Simulation summary

La11Ag4Al9 in Cmmm by DFT (r2SCAN) -> volume 26.7 Å³ per atom
wurtzite CdO in P63mc by DFT-PBEsol -> volume 16.1 Å³ per atom [experiment: CdO (Fm-3m): volume 12.94 Å³/atom (diffraction)]
MgCd2Sn2Te5 in I-4m2 by HISS -> volume 38.3 Å³ per atom
BaAgB3S6 in Cc by DFT (r2SCAN) -> volume 22.8 Å³ per atom
thallium(I) tungstate in #121 by DFT-PBEsol -> volume 26.3 Å³ per atom
SnGaLiSe4 in #82 by r2SCAN+rVV10 -> volume 26.1 Å³ per atom
TiZr4C5 in #166 by DFT (r2SCAN) -> volume 12.5 Å³ per atom
FeLa2C2 in #12 by DFT (r2SCAN) -> volume 18.2 Å³ per atom